Computed values

## Cd1 K6 O4 (P63mc, No. 186)
DFT-r2SCAN results
volume per atom: 19.5 A^3/atom

## Bi1 Ti3 (Cmcm, No. 63)
DFT-r2SCAN results
volume per atom: 18.7 A^3/atom

## Al1 As1
DFT-PBEsol results
volume per atom: 22.9 A^3/atom
experiment: volume = 22.67 Å³/atom (diffraction)

## zinc-blende AlN
optB86b-vdW results
volume per atom: 10.6 A^3/atom
experiment: AlN (P63mc): volume = 10.43 Å³/atom (diffraction)

## Cl3 Cu1 K1 Tl1 (Cmcm, No. 63)
optB86b-vdW results
volume per atom: 25.5 A^3/atom

## AgScF6 (P21/c)
r2SCAN+rVV10 results
volume per atom: 13.7 A^3/atom

## Mg1 O1, pressurized to 1.5 GPa
DFT-PBEsol results
volume per atom: 9.3 A^3/atom
experiment: Mg1 O1 (Fm-3m) at ambient pressure: volume = 9.34 Å³/atom (296 K, diffraction)

## CdGe2I6 (Pm)
r2SCAN+D4 results
volume per atom: 38.1 A^3/atom

## Ba2 Li6 Mg2 Na3 (P6/mmm, No. 191)
DFT-r2SCAN results
volume per atom: 31.9 A^3/atom

## B4 K1 Pd4 (I4/m, No. 87)
DFT-PBE results
volume per atom: 13.9 A^3/atom

## Li2 N2 Zn1 (P42/nmc, No. 137)
DFT-r2SCAN results
volume per atom: 10.4 A^3/atom

## AlB2 (P6/mmm)
DFT (LDA) results
volume per atom: 8.2 A^3/atom

## CaAl2Si2-type BaMg2As2 (P-3m1)
PET-OMat-S (machine-learned potential) results
volume per atom: 27.6 A^3/atom

## Au1 Ba2 Ho1 O6 (Fm-3m, No. 225)
DFT-PBE results
volume per atom: 15.0 A^3/atom

## Cd2 Cu1 In1 Se4 (I-42m, No. 121)
HSEsol results
volume per atom: 25.9 A^3/atom

## ordered Na0.5Li0.5NbO3 (P2/m, No. 10)
DFT-PBE results
volume per atom: 12.1 A^3/atom

## Li2 Mn3 Te4 (I-42m, No. 121)
r2SCAN+rVV10 results
volume per atom: 28.5 A^3/atom

## gamma-CuI
DFT-PBE results
volume per atom: 28.5 A^3/atom
experiment: volume = 29.08 Å³/atom (diffraction)

## rock-salt InTe
DFT-PBE results
volume per atom: 31.4 A^3/atom
experiment: volume = 29.22 Å³/atom (diffraction)

## Ir1 O2 (P42/mnm, No. 136), pressurized to 12 GPa
DFT (LDA) results
volume per atom: 10.0 A^3/atom
experiment: Ir1 O2 (P42/mnm) at ambient pressure: volume = 10.68 Å³/atom (diffraction)

## As2 Ga2 In1 Sb1 (P3m1, No. 156)
MACE-MPA-0 (machine-learned potential) results
volume per atom: 27.9 A^3/atom

## tetragonal PtS
DFT-HSE06 results
volume per atom: 18.6 A^3/atom
experiment: volume = 18.36 Å³/atom (diffraction)

## cubic antiperovskite Ca3GeO (Pm-3m, No. 221)
DFT-r2SCAN results
volume per atom: 21.0 A^3/atom
experiment: volume = 21.14 Å³/atom (diffraction)

## N1 Ta1 (P63/mmc, No. 194)
DFT-PBE results
volume per atom: 10.9 A^3/atom
experiment: volume = 9.89 Å³/atom (diffraction)

## rhombohedral perovskite CsGeI3
DFT-HSE06 results
volume per atom: 42.2 A^3/atom
experiment: volume = 42.79 Å³/atom (293 K, diffraction)

## Li2BeO2 (Pbcn)
DFT-r2SCAN results
volume per atom: 7.6 A^3/atom

## Al1 Li1 O4 Sr2 (Cmc21, No. 36)
DFT-r2SCAN results
volume per atom: 13.5 A^3/atom

## Na2 O4 Ti1 Zn1 (C2, No. 5)
DFT-r2SCAN results
volume per atom: 13.9 A^3/atom

## Bi1 Cl6 Cu1 Rb2 (Fm-3m, No. 225)
HSEsol results
volume per atom: 27.4 A^3/atom

## Na1 Nb1 O3 (R3c, No. 161)
DFT-PBEsol results
volume per atom: 12.0 A^3/atom
experiment: volume = 11.93 Å³/atom (84 K, diffraction)

## C2 Ta1 Ti1 (P4/mmm, No. 123)
PET-MAD-S 1.6 (machine-learned potential) results
volume per atom: 10.7 A^3/atom

## Pt3 Sb4 Zr3 (I-43d, No. 220)
DFT-r2SCAN results
volume per atom: 21.1 A^3/atom